Calculated properties

According to DFT (PBEsol), InAu2Pd (P4/mmm) has a θD^el of 188.8 K.

According to r2SCAN meta-GGA, GaPt8Sr3 (R3m) has a second-order elastic constant C11 of 174 GPa, a second-order elastic constant C12 of 108 GPa, a second-order elastic constant C13 of 75.2 GPa, a second-order elastic constant C33 of 206 GPa, a second-order elastic constant C44 of 34.3 GPa and a second-order elastic constant C14 of 12.3 GPa.

At the r2SCAN meta-GGA level, CuKF6 (R-3m) shows a NN Cu–F separation of 1.76 Å and a NN K–F separation of 2.95 Å.

At the r2SCAN meta-GGA level, ZrMoC2 (R-3m) shows an interband part of Im ε(ω) at a photon energy of 3 eV of 12 and an interband part of Im ε(ω) at a photon energy of 5 eV of 13.

At the r2SCAN meta-GGA level, Al3Fe2Ca (Cmcm) shows an intraband plasma frequency of 1.66 eV, a root-mean-square Fermi velocity of 2.11 ×10⁵ m/s, a resistivity–mean free path product (ρλ) of 41.0 ×10⁻¹⁶ Ω m², a minimum unscreened plasma frequency of 1.35 eV, a maximum plasma frequency of 2.14 eV and a ρ × λ (best axis) of 28.4 ×10⁻¹⁶ Ω m².

At the r2SCAN meta-GGA level, PdRu5Sc6 (Immm) shows an abs. cross section per particle volume (small sphere in water, 400–700 nm) of 15 μm²/μm³ and an abs. cross section per particle volume (small sphere in water, 700–1350 nm) of 8.7 μm²/μm³.

At the r2SCAN meta-GGA level, the Pb 4f core level of Pb2TlPt3Yb3 (Amm2) (reference: lead, in space group 225) shows a binding energy relative to the Fermi level of 136.58 eV, a XPS binding energy shift of -0.32 eV, an initial-state CLS of -0.27 eV and a final-state screening contribution to the chemical shift of -0.04 eV.

According to r²SCAN+rVV10 shifted to the HSE06 gap, TiTl4S4 (P21/c) has a n∞ of 2.72, an optical dielectric constant of 7.40, a refractive index at 589 nm of 3.00, a birefringence in the long-wavelength limit of 0.109, an optical anisotropy Δn (589 nm) of 0.146 and a constringence of 7.3.

According to r²SCAN+rVV10, GaF3·3H2O (R3m) has a basal-plane hole effective mass of 17 m₀ and a c-axis hole effective mass of 2.6 m₀.

At the r2SCAN meta-GGA level, Au4Ag3Mg (I4/mmm) shows a modulus of rigidity of 30.2 GPa, an elastic modulus of 83.6 GPa, a Poisson ratio of 0.38, a density of 13.6 g/cm^3, a bulk modulus of elasticity of 120 GPa and a universal elastic anisotropy index of 0.76.

At the DFT-LDA level, Mo2Ti3Si3C8 (P3m1) shows a DOS near EF (about ±0.4 eV) of 0.357 states/eV per atom.

At the r²SCAN with HSE06 band edges level, an α-FeSi2/Si(001) Schottky contact, with interfacial Te (remark: this method failed its lab check) shows a Schottky barrier Φn of 0.64 eV and a Schottky barrier Φp of 0.48 eV.

At the r²SCAN + SOC level, free carriers (electrons) in Os3MgB4 (Cmcm) (remark: The undoped crystal's own electrons and holes change the coefficient by 10 μV/K or more up to 10²¹ per cm³ at 300 K, up to 10²¹ at 600 K and up to 10²¹ at 900 K, and the second set's often at heavier doping and lower temperature too. Those values, of which some even have their sign reversed, hang on the overlap, and on giving electrons and holes the same relaxation time. r2SCAN can close a real gap. HSE06 gives these bands no gap) shows a thermoelectric power at 300 K and a carrier density of 1e+18 cm⁻³ of 1 μV/K and a thermoelectric power at 300 K and a carrier density of 1e+21 cm⁻³ of 4 μV/K.

At the r²SCAN+rVV10 level, Sr4Se3 (R-3m) shows an average Bader volume of Sr of 24.1 Å3 and an average Bader volume of Se of 41.8 Å3.

According to r2SCAN meta-GGA, Cu2Pd2Hf3As4 (Pm) has a density of states at the Fermi level with spin-orbit coupling of 0.37 per eV per atom.

At the r2SCAN meta-GGA level, cubic Laves phase Cr2Nb shows an optical dielectric constant (real part, 633 nm) of 8.2 and a dielectric loss factor ε″ at 633 nm wavelength of 48.

According to OFR2, Mo5V2 (C2/m) has a cell volume per atom of 15 Å^3/atom.

According to r2SCAN meta-GGA, PbMo6S8 (R-3) has an energy above the hull (EAH) of 0.0 meV atom⁻¹, an E_coh of 4.81 eV atom⁻¹, a density of 5.99 g/cm^3 and a SOC-corrected formation energy of -0.778 eV atom⁻¹. Experimentally, PbMo6S8 (R-3) has a density of 6.18 g/cm³ (Chevrel).

At the r2SCAN meta-GGA level, geikielite (magnesium titanium trioxide) shows a cell volume per atom of 10 Å^3/atom. Experiment gives it a volume of 10.25 Å³/atom (diffraction).

According to r2SCAN meta-GGA, YTiIrO6 (C2/c) has a second-order elastic constant C11 of 288 GPa, a second-order elastic constant C12 of 142 GPa, a second-order elastic constant C13 of 125 GPa, a second-order elastic constant C22 of 236 GPa, a second-order elastic constant C23 of 135 GPa and a second-order elastic constant C33 of 189 GPa.

According to r²SCAN+rVV10, germanous chloride (GeCl2) (C2/c) has an effective mass of electrons of 0.67 m₀.

At the r2SCAN meta-GGA level, MnThPN (P4/nmm) shows a net magnetization of 0.0 Bohr magnetons per atom.

At the r2SCAN meta-GGA level, TiSbS2 (R-3m) shows a principal component of the electric field gradient at the titanium site of -3.01 ×10²¹ V/m², an asymmetry parameter of the electric field gradient at Ti of 0.00, a magnitude of CQ(Ti) of 18.0 MHz, a highest pure quadrupole resonance frequency of titanium of 3.86 MHz, a principal component of the electric field gradient at the antimony site of 25.8 ×10²¹ V/m² and an asymmetry parameter of the electric field gradient at Sb of 0.00.

According to r²SCAN+rVV10 with HSE06 band edges, the YB2(10-11) [P6/mmm]/InTaO4(010) [P2/c] interface (remark: this method failed a lab check: a barrier's change between two metals on one substrate) has a Schottky barrier Φn of 1.11 eV and a Schottky barrier Φp of 4.25 eV.

According to PBEsol+DMFT, Zr2NiAs2 (P63/mmc) has a maximum dynamically screened moment of a d shell in the paramagnetic state of 0.014 μB, a largest equal-time local magnetic moment of any d shell of 0.953 μB and a mass enhancement m*/m of 1.028.

At the r2SCAN meta-GGA level, ScBaSiF (P4/nmm) shows a lowest ω_opt(Γ) (< 0 if imaginary) of 62.26 1/cm.

At the r²SCAN+rVV10 level, Nb6C5(021) [C2/m] grown on FeP2(010) [Pnnm] shows a closest atomic contact across the interface of 1.77 Å and an interfacial dipole energy of -1.73 eV.

According to HSE06 + SOC, free carriers (electrons) in W2ZnLa2Ba2O12 (R-3) has a thermoelectric power at 900 K and a carrier density of 1e+18 cm⁻³ of -816 μV/K, a thermoelectric power at 900 K and a carrier density of 1e+19 cm⁻³ of -617 μV/K, a thermoelectric power at 900 K and a carrier density of 1e+20 cm⁻³ of -419 μV/K and a thermoelectric power at 900 K and a carrier density of 1e+21 cm⁻³ of -218 μV/K.

At the r²SCAN+rVV10 level, Np2K2Se5 (Cmce) shows a principal component of the electric field gradient at the potassium site of -1.64 ×10²¹ V/m², an asymmetry parameter of the electric field gradient at K of 0.68, a magnitude of CQ(K) of 2.38 MHz and a highest pure quadrupole resonance frequency of potassium of 1.28 MHz.

At the r2SCAN meta-GGA level, In3Ag2Ba (C2/m) shows a formation enthalpy of -0.4 eV atom⁻¹.

According to r2SCAN meta-GGA, Sc3S2 (R-3m) has a density of states at the Fermi energy of 0.56 per eV per atom.

According to DFT-LDA, B2 HfRu (Pm-3m) has a DOS near EF (about ±0.4 eV) of 0.290 states/eV per atom.